[HSE06] manganese titanium oxide Mn₂Ti₃O₈ [P4₃32, cubic]: calculated band gap = 3.9 eV
[r2SCAN] iridium indium boride Ir₂In₂B [Immm, orthorhombic], at 3 GPa: lowest optical phonon at the zone centre (negative if imaginary) = 80.25 cm⁻¹
[rev-vdW-DF2] bismuth tungsten oxide Bi₂WO₆ [Pca2₁, orthorhombic]: lattice constant a = 5.475 Å, lattice constant b = 16.571 Å, lattice constant c = 5.471 Å; vs expt.: a = 5.437, b = 16.43, c = 5.458 Å (diffraction, on the paper's own axes)
[HSE06] magnesium tantalum oxide MgTa₂O₆ [P4₂/mnm, tetragonal], -3% biaxial strain in the (001) plane: calculated smallest direct gap = 4.786 eV; vs expt.: MgTa2O6 (P42/mnm): optical gap = 4.28 eV (at an unstated temperature, from the absorption edge in transmission, on a single crystal)
[r2SCAN with HSE06 band edges] AgAl₃As₂Se₂ [P4̄m2, tetragonal], As_Al, site 1d at 0 0 0.5 (remark: further charges may be stable): transition level above valence band (+1/0) = 0.90 eV, transition level below conduction band (+1/0) = 1.16 eV
[r2SCAN] La2RuIr3Si4 [P-4m2]: bulk modulus = 171 GPa
[LDA] galena (PbS) [Fm-3m]: calculated least direct gap = 0.06 eV; vs expt.: smallest direct gap = 0.41 eV (rocksalt, 300 K, direct)
[r2SCAN] TaRuGe [Ima2]: nearest neighbours (Ru–Ge) = 2.51 Å, nearest neighbours (Ta–Ge) = 2.67 Å